Computed values

Q: What does r2SCAN meta-GGA give for GaCuZrGe [P4/nmm, No. 129]?
A: The mean ε2 over 800–2500 nm (interband only, no Drude term) is 30.

Task: estimate the r2SCAN with spin–orbit coupling result for InFeAc2O6 [C2/m, No. 12].
Answer: magnetic anisotropy energy (MAE) 0.13 meV per magnetic atom

Task: estimate the r2SCAN meta-GGA result for AuAg2Zr [I-4m2, No. 119].
Answer: real part of the dielectric constant at a wavelength of 633 nm -2.3 and Im(ε) at 633 nm 12

Task: estimate the r2SCAN meta-GGA result for Hf3Si [I-4].
Answer: bulk elastic modulus 130 GPa

Q: What does r2SCAN+U give for Nb2TiO4 [P-1, No. 2]?
A: The net magnetic moment μ is 0.00 μB/atom.

Q: What does DFT (PBEsol) give for Co7Mo [Pmmm, No. 47] (on the lattice of FeCo7)?
A: The mean density of states in a window of roughly ±0.2 eV centred on E_F is 1.278 states/eV per atom, the spin polarisation in the vicinity of the Fermi level is -36.49 % and the largest atomic spin magnetic moment is 1.522 μ_B.

Task: estimate the r2SCAN+rVV10 result for amorphous lanthanum zirconium yttrium tantalum oxide (La0.31Zr0.31Y0.2Ta0.18O1.835) (remark: a learned potential made the glass; this method failed its lab check; its conductivities tend to be low).
Answer: AF thermal conductivity at 100 K 0.417 W m⁻¹ K⁻¹, AF thermal conductivity at 150 K 0.567 W m⁻¹ K⁻¹, AF thermal conductivity at 200 K 0.673 W m⁻¹ K⁻¹, AF thermal conductivity at 250 K 0.746 W m⁻¹ K⁻¹, AF thermal conductivity at 400 K 0.858 W m⁻¹ K⁻¹ and AF thermal conductivity at 500 K 0.892 W m⁻¹ K⁻¹

Task: estimate the r2SCAN+rVV10 shifted to the HSE06 gap result for HgGdCsSe3 [Cmcm, No. 63].
Answer: static refractive index n(0) 2.44, high-frequency relative permittivity 5.96, n(589 nm) 2.66, long-wavelength birefringence 0.201, Δn(589 nm) 0.282 and photon energy hν at the 1 per micron onset of direct absorption 2.45 eV

Q: What does r2SCAN with spin–orbit coupling give for Pd6FeNb [P4/mmm, No. 123]?
A: The Nb orbital moment for magnetization along the b axis is -0.003 μ_B and the niobium orbital moment m_orb for S ∥ c is 0.000 μ_B.

Task: estimate the r2SCAN+rVV10 result for Ba3PS [P3m1, No. 156] (remark: the magnetic order is undecided).
Answer: maximum on-site magnetic moment 0.07 μ_B, saturation magnetization 0.05 T and magnitude of the spin polarization at the Fermi level 33 %

Q: What does r2SCAN meta-GGA give for SnIn6Zn [C2/m, No. 12]?
A: The theoretical energy gap is 0.00 eV.

Task: estimate the r2SCAN meta-GGA result for AgMg5 [P4/mmm, No. 123].
Answer: real part of the dielectric constant at a wavelength of 633 nm -31 and Im(ε) at 633 nm 13

Task: estimate the r2SCAN+D4 result for a Cd substitutional on Zn (site 1 of 3) in Zn11Ca [I41/amd, No. 141] (1 in 22).
Answer: substitution energy 0.05 eV

Q: What does r2SCAN meta-GGA give for Ga3InO6 [Cm, No. 8]?
A: The elastic modulus c44 is 30.8 GPa, the elastic modulus c55 is 64.3 GPa, the elastic modulus c66 is 80.7 GPa, the elastic modulus c15 is 51.0 GPa, the elastic modulus c25 is 39.4 GPa and the elastic modulus c35 is 25.6 GPa.

When YFeO3 (Pnma) is measured, a = 5.588, b = 7.595, c = 5.274 Å (diffraction, on the paper's own axes).
Task: estimate the PBE+U result for orthorhombic YFeO3 [Pnma].
Answer: cell length a 5.645 angstrom, unit-cell parameter b 7.710 angstrom and length of lattice vector c 5.321 angstrom

Task: estimate the r2SCAN meta-GGA result for an AlMoB MAB phase(010) slab [Cmcm, No. 63].
Answer: E_vac − E_F 3.19 eV

Q: What does evGW0@r2SCAN give for IrKS2 [P3m1, No. 156]?
A: The theoretical energy gap is 1.95 eV.

Q: What does r2SCAN meta-GGA give for LaNiGa6 [P4/mmm]?
A: The minimum Ga–Ga interatomic distance is 2.42 angstrom, the shortest Ni–Ga bond length is 2.49 angstrom and the shortest La–Ga bond length is 3.25 angstrom.

Task: estimate the PET-MAD-S 1.6 (machine-learned potential) result for AlTaZrC [P-3m1, No. 164].
Answer: lowest zone-centre optic mode frequency (negative when imaginary) 70.80 1/cm

Q: What does HSE06 hybrid DFT give for a random alloy of Cd0.107Mg0.893SiAs2 [I-42d]?
A: The theoretical fundamental gap including spin–orbit effects is 1.76 eV.

Task: estimate the r2SCAN+U result for K3Fe5P6O24 [C2/c, No. 15].
Answer: largest sphere-integrated spin magnetic moment 4.03 μ_B and E(best non-AM order) − E(best AM order) -7.0 meV per magnetic atom

Task: estimate the DFT (PBEsol) result for Ba2O8I3Br [C2, No. 5].
Answer: ΔH_f -1.05 eV per atom

Q: What does r2SCAN with spin–orbit coupling give for UBiCsO6 [Imma, No. 74]?
A: The magnitude of the valence-band spin splitting is 0.00 meV, the linear-in-k valence-band spin-splitting parameter is 0.00 eV Å, the conduction-band spin splitting is 0.00 meV and the conduction-band spin-splitting coefficient α is 0.00 eV Å.

Q: What does r2SCAN+rVV10 give for an Au(111)/Ba3P2O8(0001) junction?
A: The minimum distance across the interface d_min is 3.32 angstrom and the interface dipole potential step ΔV is 1.35 eV.

Q: What does HSE06 hybrid DFT give for a F interstitial defect paired with a B substitutional on Si in zinc-blende SiGe (an ordered alloy) (remark: B_Si–F_i(0) can rearrange into a lower defect; B_Si–F_i can rearrange into a lower defect; B_Si(-1) can rearrange into a lower defect; F_i(+1) can rearrange into a lower defect; F_i can rearrange into a lower defect)?
A: The pair binding energy ((B_Si-F_i)^{0} from B_Si^{-1} + F_i^{+1}, > 0 is attractive) is 0.51 eV.

Task: estimate the r2SCAN meta-GGA result for In4Pd2SrBa [Amm2, No. 38].
Answer: Fermi-level DOS projected onto Ba 5d orbitals (per eV per Ba atom) 0.34, Fermi-level DOS projected onto Sr 4d orbitals (per eV per Sr atom) 0.28, Fermi-level DOS projected onto Pd 4d orbitals (per eV per Pd atom) 0.15, Fermi-level DOS projected onto In 5s orbitals (per eV per In atom) 0.057 and Fermi-level DOS projected onto In 5p orbitals (per eV per In atom) 0.43

Q: What does HSE06 hybrid DFT give for Ta10Sr17S42 [P1, No. 1]?
A: The theoretical fundamental gap including spin–orbit effects is 2.62 eV.

Q: What does r2SCAN+rVV10 with HSE06 band edges give for interstitial Co in 2H-MoS2 [P63/mmc]?
A: The trap level E_t − E_v (+1/0) is 0.59 eV, the trap depth E_c − E_t (+1/0) is 0.88 eV, the trap level E_t − E_v (0/-1) is 0.86 eV and the trap depth E_c − E_t (0/-1) is 0.62 eV.

Task: estimate the r2SCAN meta-GGA result for RhPdBi [P4/nmm].
Answer: principal EFG component V_zz at the Bi site -24.9 ×10²¹ V/m², η_Q(Bi) 0.00, Bi NQCC (absolute value) 254 MHz and position of the highest-frequency peak in the bismuth NQR spectrum 42.4 MHz

Q: What does r2SCAN shifted to the HSE06 gap give for CaBi2O10P2 [Fdd2, No. 43]?
A: The static refractive index n(0) is 1.91, the high-frequency relative permittivity is 3.64, the n(589 nm) is 1.97, the long-wavelength birefringence is 0.056, the Δn(589 nm) is 0.087 and the Abbe number is 17.

Q: What does r2SCAN+rVV10 with HSE06 band edges give for Fm-3m SrF2(111) on R-3m Cs2O(0001)?
A: The barrier height for holes going from SrF2 to Cs2O is -6.78 eV and the barrier height for electrons going from Cs2O to SrF2 is 0.0203 eV.

Q: What does HSE06+BSE give for carbon diselenide [R-3c, No. 167] (at 1 GPa)?
A: The exciton binding energy (lowest direct state) is 1.417 eV.